| Crystal | System | Functional | DFT energy gap at the PBEsol level [eV] | measured |
|---|---|---|---|---|
| columbite-type magnesium niobate | compare: mixture | DFT (PBEsol) | 3.67 | optical gap = 4.2 eV (single crystal, 15 K, optical absorption edge) |